formula & space group & system & experiment & theory & result \\
\hline
L12 Ni$_{3}$Ga & - & - & band gap = 0 eV (Cu3Au type, a metal, no gap), Sommerfeld coefficient = 24 mJ/(mol K²) (Cu3Au type) & PBEsol+DMFT at 600 K with a fixed double counting, paramagnetic & charge gap of the paramagnetic DMFT solution 0.0 eV; DMFT mass renormalization 1.7; DMFT electronic specific heat coefficient per formula unit 22.6 mJ/(mol K²); largest unscreened (instantaneous) local moment along one axis within DMFT 1.01 Bohr magnetons; largest persistent on-site moment along one axis in the paramagnetic DMFT solution 0.2 Bohr magnetons \\
LaNiO3 & R-3c & j: 0.3, double counting: fixed, kelvin: 600 & LaNiO3 (R-3c): band gap = 0 eV (a metal, no gap), Sommerfeld coefficient = 11.7 mJ/(mol K²) (on a single crystal) & PBEsol+DMFT at 600 K with J = 0.3 eV and a fixed double counting, paramagnetic & charge gap of the paramagnetic DMFT solution 0.0 eV; DMFT mass renormalization 1.7; DMFT electronic specific heat coefficient per formula unit 6.7 mJ/(mol K²); largest persistent on-site moment along one axis in the paramagnetic DMFT solution 0.3 Bohr magnetons; largest unscreened (instantaneous) local moment along one axis within DMFT 1.19 Bohr magnetons \\